monoclinic Y₂Fe₂CSi₂ (C2/m, no. 12), at 6 gigapascals by PET-OMat-S (machine-learned potential) (remark: without LO-TO splitting) -> ω_max(Γ) 885 cm-1
trigonal TaTiC (P31m, no. 157) by DFT (PBEsol) (remark: without LO-TO splitting) -> ω_max(Γ) 672 cm-1
tetragonal PtPd₂Au (P4/mmm, no. 123) by PET-MAD-S 1.6 (machine-learned potential) (remark: without LO-TO splitting) -> ω_max(Γ) 196 cm-1
rhombohedral Zn₂SnSiO₆ (R3, no. 146) by rigid-ion Morse (force field) (remark: without LO-TO splitting) -> ω_max(Γ) 860 cm-1
In2Al2SbAs3 (P3m1) by GAM (remark: without LO-TO splitting) -> ω_max(Γ) 334 cm-1
Sc3AsS2Se4 (Cm), +0.75% uniaxial strain along [010] by r2SCAN+D3(BJ) (remark: without LO-TO splitting) -> ω_max(Γ) 326 cm-1
tetragonal Fr₂ZnF₅ (P4/mmm, no. 123), uniaxial strain ε = -1% along [110] by DFT (PBEsol) (remark: without LO-TO splitting) -> ω_max(Γ) 456 cm-1
tetragonal Ca₂Ag (I4/mmm, no. 139) by BLYP (remark: without LO-TO splitting) -> ω_max(Γ) 163 cm-1
hexagonal Ti₃Ru₅ (P-6m2, no. 187) by DFT (PBEsol) (remark: without LO-TO splitting) -> ω_max(Γ) 276 cm-1
Au2In3Sb (P-4m2) by PET-OMat-S (machine-learned potential) (remark: without LO-TO splitting) -> ω_max(Γ) 131 cm-1
Gd3ScO (Pm-3m) by HSE06 hybrid DFT (remark: not the ground state; without LO-TO splitting) -> ω_max(Γ) 254 cm-1
Ba2RuZnO6 (Fm-3m), +2% uniaxial strain along [111] by r2SCAN meta-GGA (remark: not the ground state; without LO-TO splitting) -> ω_max(Γ) 706 cm-1
rhombohedral BaCuZnAl (R3m, no. 160) by r2SCAN meta-GGA (remark: without LO-TO splitting) -> ω_max(Γ) 304 cm-1
tetragonal ScPt₅S (P4/mmm, no. 123) by SevenNet-l3i5 (machine-learned potential) (remark: without LO-TO splitting) -> ω_max(Γ) 273 cm-1
β-SiB₃ by r2SCAN meta-GGA (remark: without LO-TO splitting) -> ω_max(Γ) 1080 cm-1
rhombohedral ordered HgS₀.₂₅Te₀.₇₅ (R3m, no. 160), with the lattice vectors of Cd₄STe₃ by DFT (PBEsol) (remark: without LO-TO splitting) -> ω_max(Γ) 242 cm-1
orthorhombic GaAl₂Bi₃ (Pmn2₁, no. 31) by r2SCAN meta-GGA (remark: without LO-TO splitting) -> ω_max(Γ) 305 cm-1
triclinic Pt₁₀PbGe (P-1, no. 2) by MACE-MPA-0 (machine-learned potential) (remark: without LO-TO splitting) -> ω_max(Γ) 214 cm-1
monoclinic MnZrO₄ (P2/c, no. 13) by r2SCAN+U (remark: without LO-TO splitting) -> ω_max(Γ) 749 cm-1
tetragonal VWCo₂Sb₂ (P-4m2, no. 115) by DFT (PBEsol) (remark: without LO-TO splitting) -> ω_max(Γ) 273 cm-1
YAlSe3 (Ama2) by r2SCAN+rVV10 (remark: without LO-TO splitting) -> ω_max(Γ) 399 cm-1
K2Li2HfS4 (C2/m) by HISS (remark: without LO-TO splitting) -> ω_max(Γ) 483 cm-1
cubic Y₂Ir₆B (Fm-3m, no. 225) by SevenNet-l3i5 (machine-learned potential) (remark: without LO-TO splitting) -> ω_max(Γ) 657 cm-1
wolframite NiWO₄ by DFT (PBEsol) (remark: without LO-TO splitting) -> ω_max(Γ) 823 cm-1 [experiment: highest zone-centre phonon 892 cm⁻¹ (monoclinic wolframite, single crystal, 300 K, polarized Raman scattering)]